KBOS (space group Ima2)
functional: r2SCAN+rVV10
calculated Eg^dir: 3.37 eV

InGaSb₂ (space group Cm)
functional: DFT-PBEsol
remark: without LO-TO splitting
highest optical phonon frequency at Γ: 146 1/cm

Cs₇Cu₂Cl₁₁ (space group P1̄)
functional: r2SCAN+rVV10
remark: the magnetic order is undecided
net magnetization: 0.10 μB per atom

Sb₂TeSe₂ (space group Pm)
functional: rev-vdW-DF2
formation energy from the elements: -0.20 eV per atom

ceria (CeO₂), -1% biaxial strain in the (001) plane
functional: DFT-r2SCAN
density ρ: 7.222 g/cc
mean nearest-neighbour distance: 2.343 Å
smallest first-neighbour distance of oxygen: 2.343 Å
distance from O to its farthest first-shell neighbor: 2.343 Å
lattice strain perpendicular to the (001) planes: 0.600 %
measured: unstrained CeO2 (Fm-3m): density = 7.3 g/cm³ (approximate)

Ta₂RuAg (space group I4/mmm)
functional: DFT-PBEsol
bulk resistivity at room temperature: 26.5 uOhm cm

In2TeSe (space group R3m), sheet, 3 layers
functional: MACE-MPA-0+D3(BJ) (machine-learned potential)
cleavage energy: 0.31 J/m2

Ta2BC (space group Cmcm)
functional: DFT-r2SCAN
net magnetization: 0.00 μB per atom

CoICl (space group I2₁2₁2₁), double counting: following, kelvin: 600
functional: PBEsol+DMFT at 600 K, paramagnetic
calculated paramagnetic-phase band gap from dynamical mean-field theory: 3.9 eV
maximum persistent local magnetic moment along one axis in the paramagnetic state (DMFT): 2.9 Bohr magnetons
largest equal-time local moment along one axis in DMFT: 2.89 Bohr magnetons

BaUMoO₇ (space group Cmcm)
functional: r2SCAN+rVV10
density ρ: 7.01 g/cc
energy relative to the most stable decomposition products: 71 meV/atom
atomisation energy per atom: 6.32 eV per atom

MgCuAl₂ (space group Cmcm)
functional: the RPA on formation and cohesion (on PBEsol's orbitals)
RPA atomization energy per atom: 2.95 eV per atom
RPA formation energy: -0.19 eV per atom
measured: formation enthalpy = -63.22 kJ/mol

NaSn₂As₂ (space group R3̄m)
functional: DFT-PBE
density ρ: 5.08 g/cc
energy relative to the most stable decomposition products: -12 meV/atom
atomisation energy per atom: 2.93 eV per atom
density of states at the Fermi energy: 0.34 per eV per atom

SrGaSiH (space group P3m1), +2% biaxial strain in the (0001) plane, other dimensions held
functional: DFT-PBEsol
remark: doubtful: the gap is so narrow that the bands may be inverted
conduction-band effective mass: 0.27 m_e

rhombohedral potassium niobate (space group R3m), Sr_{K} center, 1 in 7
functional: PET-OMat-S (machine-learned potential)
substitutional energy: -2.25 eV

Cs₂AgMnF₆ (space group P4₂/mnm)
functional: DFT-r2SCAN
maximum local magnetic moment: 3.28 Bohr magnetons
Js: 0.27 T
ferromagnetic stabilization energy relative to the lowest competing magnetic order: 6.4 meV per magnetic atom

zinc-blende InP (space group F-43m), +1.5% biaxial strain in the (001) plane
functional: RPBE
calculated E_gap: 0.25 eV
measured: unstrained InP (cubic (-43m), F-43m): band gap = 1.35 eV

Tl₂SrO₂ (space group P3̄m1)
functional: DFT-r2SCAN
net magnetization: 0.00 μB per atom

Ca₂Pd₃ (space group Immm)
functional: DFT-r2SCAN
minimum over directions of the r2SCAN phonon-limited resistivity ρ at 300 K: 9.05 uOhm cm
resistivity anisotropy ρ_max/ρ_min (r2SCAN): 1.97
electrical resistivity due to phonon scattering at 77 K, calculated with Ziman's formula and the r2SCAN functional: 2.15 uOhm cm
temperature coefficient of the phonon-limited resistivity at 300 K in r2SCAN: 0.35 % per K
r2SCAN Drude scattering time τ at 300 K: 30.9 fs
plasma energy ħω_p (r2SCAN): 3.76 eV

rhombohedral antimony, -0.5% uniaxial strain along [1-100]
functional: MACE-MPA-0 (machine-learned potential)
remark: doubtful: it relaxed to a cell whose proportions differ from the given one's by over 8%
total energy per atom referenced to zero strain: 0.108 meV/atom
applied uniaxial stress (σ > 0 for tension): -0.216 GPa

Li2AuGa (space group F-43m)
functional: DFT (LDA)
density of electronic states g(E) within roughly 0.2 eV on either side of the Fermi level: 0.288 states/eV per atom
mean magnitude of the group velocity on the Fermi surface: 10.62 10⁵ m/s
Voigt–Reuss–Hill shear modulus: 33.66 GPa
Hill Young's modulus EH: 88.41 GPa
elastic stiffness constant C11: 95.81 GPa
elastic stiffness constant C12: 70.34 GPa

Co₂(PO₄)F (space group I4₁/amd)
functional: r2SCAN+rVV10
V/N: 11.2 Å^3/atom

GaAlP₂ (space group P3m1), +1% uniaxial strain along [0001]
functional: DFT-PBEsol
aggregate shear-wave velocity VS: 3.854 km/s
Debye temperature ΘD from the average sound velocity: 466.5 K

SnB₂O₃F₂ (space group P31m)
functional: r2SCAN, of the electrons alone, at long wavelengths
birefringence: 0.027
refractive index n: 1.822

TiIrAl (space group P6̄2m)
functional: DFT-r2SCAN
V/N: 15.1 Å^3/atom